Computed values

[r2SCAN+U] Cd5V3O(PO4)6 (space group C2/c): effective density of valence states at 300 K = 9.1e+20 per cm³, distance to the next valence band of its spin = 0.00 eV, distance to the valence top of the other spin = 0.71 eV
[HSE06] NaSrRhF6 (space group P312): calculated band gap = 4.68 eV
[r2SCAN+rVV10 with HSE06 band edges] Rb3AuO(100)/ZnGa2Se4(100) stack: valence offset (film less substrate) = 1.08 eV, conduction offset (film less substrate) = -0.38 eV
[r2SCAN+rVV10] SrPtBr4 (strontium platinum bromide) (space group I-4m2): field gradient Vzz (Sr) = -1.15 ×10²¹ V/m², field gradient's asymmetry (Sr) = 0.00, quadrupole coupling size (Sr) = 8.46 MHz, highest NQR line (Sr) = 1.41 MHz, field gradient Vzz (Br) = 39.7 ×10²¹ V/m², field gradient's asymmetry (Br) = 0.58
[HSE06 + SOC] Sn3GeTe4 (space group R3m): undoped Seebeck coefficient with scattering by density of states (300 K) = 73 μV/K, undoped Seebeck coefficient with scattering by density of states (600 K) = 102 μV/K, undoped Seebeck coefficient with scattering by density of states (900 K) = 85 μV/K
[HSE06] MgSc2ZrN4 (magnesium scandium zirconium nitride) (space group I-42m): lowest optical phonon at the zone centre (negative if imaginary) = 229.5 cm⁻¹
[r2SCAN+rVV10] Zr2Si(101)/ZnO(10-10) junction (remark: this method failed a lab check: work of separation): work of separation = 2.41 J/m²
[r²SCAN] ScPdZnIn intermetallic (space group F-43m): unscreened plasma energy of free electrons = 4.85 eV, lowest plasmon = 12.57 eV, plasmonic quality −ε1/ε2 at 633 nm = 0.48, sunlight absorbed by an opaque piece = 44 %, daylight through a 10 nm film = 37 %, mean interband ε2 from 800 to 2500 nm = 25
[r²SCAN] Cs5SiAs3 (space group P-62m), (0001) surface plane: surface ionization energy = 1.31 eV
[r²SCAN] BaLa2Cr2O7 (space group I4/mmm): Neel temperature = 178 K, mean field temperature = 376 K, Curie Weiss temperature = -394 K, magnon bandwidth = 66 meV, fastest magnon speed = 23 km/s
[HSE06] NbF4 (space group I4/mmm), (001) surface, ending in F over NbF2, from the bulk band edges: surface electron affinity = 4.87 eV
[r²SCAN] Sc2Ti2O7 (scandium titanium oxide) (space group C2/m): electron density of states mass = 7.2 m_e, effective density of conduction states at 300 K = 4.9e+20 per cm³, distance to the next conduction band = 0.08 eV, hole mass = 1.9 m_e, hole density of states mass = 3.8 m_e, effective density of valence states at 300 K = 1.9e+20 per cm³
[r2SCAN+rVV10] FrK2I3 (space group P-3m1): energy above hull = 27 meV/atom, density = 3.93 g/cm³, formation energy with spin-orbit coupling = -1.671 eV/atom
[r2SCAN + SOC] Cd4ZnS5 (cadmium zinc sulfide) (space group R3m), p-type transport: Seebeck coefficient at 300 K (doping 1e+18 per cm³) = 551 μV/K, Seebeck coefficient at 300 K (doping 1e+19 per cm³) = 355 μV/K, Seebeck coefficient at 300 K (doping 1e+20 per cm³) = 174 μV/K, Seebeck coefficient at 300 K (doping 1e+21 per cm³) = 69 μV/K
[r²SCAN] Ca6CuAg5 intermetallic (space group Cmmm): reflectance (450 nm) = 47 %, reflectance (550 nm) = 67 %, reflectance (633 nm) = 69 %, reflectance (650 nm) = 67 %
[r2SCAN+rVV10] Tl3Dy2SbTe6 (space group C2/m): distance to the next valence band = 0.94 eV
[r²SCAN] SrZnO2 (strontium zinc oxide) (space group R-3m): highest phonon frequency = 852 cm-1, highest longitudinal phonon frequency at gamma = 852 cm-1, mean phonon frequency = 277 cm-1, Debye temperature of the mean phonon frequency = 531 K, widest phonon gap = 291 cm-1, zero point energy = 51.4 meV/atom
[PET-OMAD-S (machine-learned potential)] ScAlN2 (space group C2/m): volume = 9.8 Å³/atom
[HSE06] Ca3PBr2Cl (space group P4/mmm): bulk modulus = 40 GPa
[r2SCAN+rVV10 shifted to the HSE06 gap] Ca3Bi2 intermetallic (space group R-3c): calculated onset above band gap = 0.16 eV, onset of direct absorption at 10 per μm = 2.04 eV, direct absorption at 589 nm = 13 per μm, efficiency of an ideal solar cell 0.5 μm thick by direct absorption = 27.7 %
[r²SCAN] Pr3Ni intermetallic (space group Pnma): mean Bader charge (Pr) = 0.59 e, mean Bader charge (Ni) = -1.77 e
[r²SCAN] TiCrGe (titanium chromium germanide) (space group I4/mmm): electrons per atom (filled shells, Ge 4p) = 3.2, band centre from the Fermi level (filled shells, Ge 4p) = -3.40 eV
[LDA] Sr2Cu intermetallic (space group I4/mcm): density of states within about 0.4 eV of the Fermi level = 0.811 states/eV per atom
[HSE06] TlBa2RuO6 (thallium barium ruthenium oxide) (space group C2/m): calculated least direct gap = 1.75 eV
[r²SCAN] NaMo6Se8 (sodium molybdenum selenide) (space group R-3): plasma frequency = 1.35 eV, rms Fermi velocity = 1.56 ×10⁵ m/s, resistivity times mean free path = 48.5 ×10⁻¹⁶ Ω m², lowest plasma frequency = 1.08 eV, highest plasma frequency = 1.46 eV, resistivity times mean free path along best axis = 41.6 ×10⁻¹⁶ Ω m²
[PBEsol] LiMg6Ga3 intermetallic (space group P6_3mc): density = 3.00 g/cm³, energy above competing phases = 45 meV/atom, states at Fermi level = 0.39 per eV per atom
[an estimate of Ce³⁺'s light (PBEsol ΔSCF and a learned potential's force constants, scaled to measurement)] NaAcN2H2 (space group C2/m): estimated energy of Ce³⁺'s 5d-4f emission = 2.18 eV
[r2SCAN+rVV10 with HSE06 band edges] tetragonal BaTiO3(110)/Sb2TeSe2(0001) stack: valence offset (film less substrate) = -1.90 eV
[r²SCAN] Mg4Pt7Ge6 (magnesium platinum germanide) (space group Im-3m): interband ε2 (3 eV) = 15, interband ε2 (5 eV) = 8.2
[r2SCAN+rVV10 shifted to the HSE06 gap] KAsBr4 (space group C2/c): refractive index at long wavelengths = 2.13, electronic permittivity = 4.53, refractive index at 589 nm = 2.26, birefringence at long wavelengths = 0.122, birefringence at 589 nm = 0.162, Abbe number = 11
[PBEsol] InTeS (space group Cmcm), (100) surface plane, 7.8 Å thick: mean distance to the nearest neighbour = 2.649 Å, distance between the film's outermost nuclei = 6.165 Å, shortest distance between two atoms = 2.505 Å
[r2SCAN shifted to the HSE06 gap] Ca3PuHf2N6 (calcium plutonium hafnium nitride) (space group C2/m): refractive index at long wavelengths = 2.87, electronic permittivity = 8.25, refractive index at 589 nm = 3.13, birefringence at long wavelengths = 0.535, birefringence at 589 nm = 0.756, onset of direct absorption at 1 per μm = 1.44 eV